Calculated properties

compound; space group; case; theory; remark; result; measured
tetragonal Ca2MgPd4Sb3; P-4m2, tetragonal; -; DFT-r2SCAN; -; bulk modulus 83 GPa; -
orthorhombic La5PtGa2; Pbam, orthorhombic; -; DFT-r2SCAN; -; "free-carrier plasma frequency 2.10 eV; rms electron group velocity at EF 2.12 ×10⁵ m/s; ρλ 25.6 ×10⁻¹⁶ Ω m²; minimum plasma frequency 1.83 eV; largest principal plasma frequency 2.41 eV; electrical resistivity times electron mean free path (ρ·λ) for transport along the best axis 18.9 ×10⁻¹⁶ Ω m²"; -
P4/mmm TiAl(110) on Ia-3d Y3Al5O12(100); -; -; r2SCAN+rVV10; this method failed a lab check: work of separation; work of separation 1.37 J m⁻²; -
monoclinic Ca2Zn3In; Cm, monoclinic; -; DFT-r2SCAN; -; "Ca 3d partial density of states at the Fermi level per eV per Ca atom 0.50; Zn 3d partial density of states at the Fermi level per eV per Zn atom 0.006; In 5s partial density of states at the Fermi level per eV per In atom 0.027; In 5p partial density of states at the Fermi level per eV per In atom 0.47"; -
monoclinic EuGd2BeO5; P21/c, monoclinic; -; DFT-r2SCAN; -; "average Eu Bader charge 1.55 e; average Gd Bader charge 2.10 e; average Be Bader charge 1.74 e; average O Bader charge -1.50 e"; -
triclinic Mn6O7F5; P1, triclinic; -; r2SCAN+U shifted to the HSE06 gap; -; "calculated absorption onset relative to the band gap 0.41 eV; direct-transition absorption onset at α = 10 × 10⁴ cm⁻¹ 1.46 eV; α_dir(589 nm) 20 per μm; limiting efficiency of a 0.5-micrometre-thick solar cell based on the direct absorption spectrum 21.0 %"; -
tetragonal Cu2ZnSnS4 (CZTS); I-42m, tetragonal; Cu vacancy (VCu); DD-RSH-CAM; -; "(0/-) defect level above the top of the valence band 0.61 eV; (0/-) defect level below the bottom of the conduction band 0.95 eV"; -
monoclinic AgBi5S8; C2/m, monoclinic; temperature: 600, bands: hse06, carriers: holes, doping: 19; perturbation theory (r2SCAN); -; ε_inf specified in the AMSET settings 12.2; -
orthorhombic NbVCr (110); Imma, orthorhombic; half a plane of VCr termination above Nb; DFT-r2SCAN; -; "Δz of surface V (positive away from the slab center) -0.06 Å; Δz of surface Cr (positive away from the slab center) -0.04 Å"; -
tetragonal NiPdZnAl; P4mm, tetragonal; -; DFT-r2SCAN; -; "imaginary dielectric function ε2 (interband only) at 0.5 eV 65; imaginary dielectric function ε2 (interband only) at 0.75 eV 21; imaginary dielectric function ε2 (interband only) at 1 eV 13; imaginary dielectric function ε2 (interband only) at 1.25 eV 7.3; imaginary dielectric function ε2 (interband only) at 1.5 eV 7.5; imaginary dielectric function ε2 (interband only) at 2 eV 8.6"; -
monoclinic Ge4Sn2SiC; Pm, monoclinic; -; DFT-PBEsol; -; formation energy 0.39 eV per atom; -
Fe2GeO4; Fd-3m; -; DFT-HSE06; -; "maximum on-site magnetic moment 3.49 μB; saturation magnetisation μ_0M_s 0.00 T"; ordered moment 3 μB (for Fe, give or take 0.1, in a non-coplanar order with six propagation vectors, by neutron diffraction, on a single crystal)
hexagonal Ra2ThAu6; P6/mmm, hexagonal; -; linear response in r2SCAN; -; EPC constant λ calculated with r2SCAN 0.58; -
I4/mmm Ca4Bi2O(001) on F-43m BeS(110); -; -; r2SCAN+rVV10 with HSE06 band edges; -; "valence band discontinuity ΔEv (positive if higher in Ca4Bi2O) 3.22 eV; conduction band discontinuity ΔEc (positive if higher in Ca4Bi2O) 0.06 eV"; -
orthorhombic Ta2VPt3; Pmma, orthorhombic; -; DFT-r2SCAN; -; "Ta 5d partial density of states at the Fermi level per eV per Ta atom 0.56; V 3d partial density of states at the Fermi level per eV per V atom 0.73; Pt 5d partial density of states at the Fermi level per eV per Pt atom 0.27"; -
tetragonal ZnSiAsP; P-4, tetragonal; SL with (m, n) = (2, 2); DFT-HSE06; -; mean atomic volume 20.3 Å3/atom; -
tetragonal Ba2H2BrCl; P4mm, tetragonal; -; DFT-HSE06; -; calculated bandgap 4.36 eV; -
Si(111)/RhSi interface, with Sb segregated at the interface; -; -; r2SCAN with HSE06 band edges; this method failed its lab check; "Schottky barrier to the conduction band 0.31 eV; Schottky barrier to the valence band 0.81 eV"; -
trigonal Ni2AuInSb; P3m1, trigonal; -; DFT-r2SCAN; -; "length of lattice vector a 4.246 Å; c lattice constant 5.441 Å; D_calc 10.77 g/cm³; average nearest-neighbor distance 2.590 Å; minimum nearest-neighbour distance 2.483 Å"; -
cubic Cs4NaU3O12; Im-3m, cubic; -; DFT-r2SCAN; -; "U 6d partial density of states at the Fermi level per eV per U atom 0.014; U 5f partial density of states at the Fermi level per eV per U atom 0.28; O 2p partial density of states at the Fermi level per eV per O atom 0.66"; -
trigonal TlCaCeBr6; P-31c, trigonal; -; DFT-HSE06; -; calculated bandgap 4.52 eV; -
LaAg2Zn3; Cmcm; -; DFT-r2SCAN; -; resistivity × MFP, worst axis 17.0 ×10⁻¹⁶ Ω m²; -
tetragonal WMo4Al3; I4/mcm, tetragonal; with the lattice vectors of WMo4Si3; DFT-r2SCAN; -; "average nearest-neighbor distance 2.511 Å; avg. NN distance at the Al site (10 neighbors) 2.647 Å"; -
Ni(001) on PbWO4(101) (scheelite structure); -; -; r2SCAN+rVV10; this method failed a lab check: a work of adhesion's change between two substrates; "work of separation 1.02 J m⁻²; effective work of adhesion min(W_sep, 2γ_metal) 1.02 J m⁻²; wetting angle θ 131 degrees"; -